{"compound": "monoclinic Bi3RhTe", "space_group": "P2_1/m, No. 11", "method": "r2SCAN+rVV10", "reflectivity at 450 nm [%]": 53, "reflectivity at 550 nm [%]": 53, "reflectivity at 633 nm [%]": 52, "reflectivity at 650 nm [%]": 52}
{"compound": "monoclinic Cl3H9N3Rh", "space_group": "P2_1/m, No. 11", "method": "r2SCAN+rVV10", "mean Bader effective charge Q_B of Rh [e]": 1.11, "mean Bader effective charge Q_B of N [e]": -1.09, "mean Bader effective charge Q_B of H [e]": 0.44, "mean Bader effective charge Q_B of Cl [e]": -0.61}
{"compound": "PbMg(BO3)2", "space_group": "R-3", "method": "DFT-r2SCAN", "number of 2p electrons per oxygen atom in filled states": 5.0, "oxygen 2p band centre (filled states only, valence band top at zero) [eV]": -2.65}
{"compound": "orthorhombic F6W", "method": "r2SCAN+rVV10", "G-modulus [GPa]": 10.0, "elastic modulus [GPa]": 24.6, "Poisson's ratio": 0.23, "density ρ [g/cm^3]": 5.23, "bulk modulus [GPa]": 15.1, "universal anisotropy factor A_U": 0.19, "measured": "density = 4.56 g/cm³ (orthorhombic)"}
{"compound": "alpha-Mg2O7V2", "system": "Li_Mg, Wyckoff 4e, fractional coordinates (0.31, 0.11, 0.18), defect formation energy minimized over allowed chemical potentials", "method": "r2SCAN with HSE06 band edges", "energy of defect formation with the Fermi level at the gap centre [eV]": 0.77}
{"compound": "glassy SiC1.515N0.515 (mass density 2.460 g cm⁻³)", "method": "r2SCAN+rVV10", "remark": "a learned potential made the glass; this method failed its lab check; its conductivities tend to be low", "κ_AF at 600 K [W/(m K)]": 1.39}
{"compound": "monoclinic ordered Y2Te0.5Se2.5", "space_group": "C2/m, No. 12", "method": "r2SCAN+rVV10", "number of 4d electrons per yttrium atom in filled states": 1.8, "number of 5s electrons per tellurium atom in filled states": 1.6, "tellurium 5s band centre (filled states only, valence band top at zero) [eV]": -11.12, "number of 5p electrons per tellurium atom in filled states": 4.6, "tellurium 5p band centre (filled states only, valence band top at zero) [eV]": -2.78, "number of 4p electrons per selenium atom in filled states": 4.7}
{"compound": "Zr2BS", "space_group": "P63/mmc", "method": "DFT-r2SCAN", "real permittivity ε′ at 633 nm": 4.6, "ε″(633 nm)": 14}
{"compound": "α-quartz SiO2", "space_group": "P3221", "system": "Hf on Si's site next to interstitial Li", "method": "DFT-r2SCAN", "binding energy of the complex (positive = bound) for (Hf_Si-Li_i)⁺ formed from Hf_Si⁰ + Li_i⁺ [eV]": 0.10}
{"compound": "tetragonal Cl2OPd2(001) surface", "space_group": "I4_1/amd, No. 141", "system": "terminated by a half layer of Pd over Cl", "method": "DFT-r2SCAN", "surface formation energy [J/m²]": 0.89}
{"compound": "Ni3Sn7", "space_group": "Im-3m", "system": "(100) surface, no spin", "method": "DFT-r2SCAN", "surface formation energy [J/m²]": 0.32}
{"compound": "monoclinic Bi3S6Sc", "space_group": "P2_1/m, No. 11", "system": "conduction electrons", "method": "r2SCAN+SOC", "remark": "The undoped crystal's own electrons and holes change the coefficient by 10 μV/K or more up to 10¹⁹ per cm³ at 900 K, and the second set's often at heavier doping and lower temperature too. Those values hang on the gap, and on giving electrons and holes the same relaxation time. r2SCAN usually makes a gap too narrow. HSE06 gives these bands a gap of 1.07 eV", "Seebeck coefficient at 900 K and a carrier concentration of 1e+18 cm⁻³ [uV/K]": -270, "Seebeck coefficient at 900 K and a carrier concentration of 1e+19 cm⁻³ [uV/K]": -410, "Seebeck coefficient at 900 K and a carrier concentration of 1e+20 cm⁻³ [uV/K]": -231, "Seebeck coefficient at 900 K and a carrier concentration of 1e+21 cm⁻³ [uV/K]": -50}
{"compound": "rhombohedral F6ScTl", "space_group": "R-3, No. 148", "method": "DFT-PBEsol", "average electron effective mass [m₀]": 0.87}
{"compound": "SrSe2", "space_group": "I4/mcm", "method": "r2SCAN+rVV10", "E above hull [meV/atom]": 6, "E_coh [eV/atom]": 4.03, "density ρ [g/cm^3]": 4.97}
{"compound": "triclinic Fe21O23", "space_group": "P1, No. 1", "method": "r2SCAN+U", "G-modulus [GPa]": 65, "elastic modulus [GPa]": 173}
{"compound": "rhombohedral InNTi2", "space_group": "R-3m, No. 166", "method": "MACE-MPA-0 (machine-learned potential)", "mean atomic volume [Å^3/atom]": 14.6}
{"compound": "tetragonal Cl15FePa6", "space_group": "I4/mmm, No. 139", "method": "r2SCAN+U+rVV10", "average electron effective mass [m₀]": 6.70}
{"compound": "tetragonal AlB2Co2", "space_group": "P4/mbm, No. 127", "method": "DFT-r2SCAN", "formation energy [eV/atom]": -0.24}
{"compound": "tetragonal FeIrMn6", "space_group": "P4/mmm, No. 123", "method": "DFT-r2SCAN", "Mn-3d N(E_F) per eV per Mn atom": 0.36, "Fe-3d N(E_F) per eV per Fe atom": 0.40, "Ir-5d N(E_F) per eV per Ir atom": 0.20}
{"compound": "tetragonal MoO6TiV", "space_group": "P4_2nm, No. 102", "method": "r2SCAN+SOC", "orbital magnetic moment of titanium with spins along c [μ_B]": -0.003, "orbital magnetic moment of vanadium with spins along c [μ_B]": -0.036, "orbital magnetic moment of molybdenum with spins along c [μ_B]": -0.047, "orbital magnetic moment of titanium with spins along [110] [μ_B]": -0.002, "orbital magnetic moment of vanadium with spins along [110] [μ_B]": -0.031, "orbital magnetic moment of molybdenum with spins along [110] [μ_B]": -0.048}
{"compound": "Sr3Pt2Si4", "space_group": "C2/m", "method": "DFT-r2SCAN", "Sr-4d N(E_F) per eV per Sr atom": 0.23, "Pt-5d N(E_F) per eV per Pt atom": 0.17, "Si-3p N(E_F) per eV per Si atom": 0.24}
{"compound": "1T-PtS2", "space_group": "P-3m1", "method": "optB88-vdW", "formation energy [eV/atom]": -0.41, "measured": "formation enthalpy = -108.8 kJ/mol"}
{"compound": "Zn3CoFe8O16", "space_group": "P-4m2", "method": "r2SCAN+U and HSE06", "largest longitudinal piezoelectric stress constant [C/m2]": 0.01, "largest longitudinal piezoelectric charge coefficient [pC/N]": 0.1, "largest shear piezoelectric modulus d [pC/N]": 0.2, "absolute value of the hydrostatic piezoelectric charge coefficient [pC/N]": 0.0, "maximum longitudinal g coefficient [mV m/N]": 0.6, "largest squared electromechanical coupling coefficient for thickness vibration [%]": 0.0}
{"compound": "tetragonal BaHfN2", "space_group": "I-42d, No. 122", "system": "fixed BaTiN2 cell", "method": "M05-2X", "calculated electronic band gap [eV]": 5.88, "measured": "unstrained BaHfN2 (P4/nmm): band gap = 2.17 eV (polycrystal, optical absorption edge)"}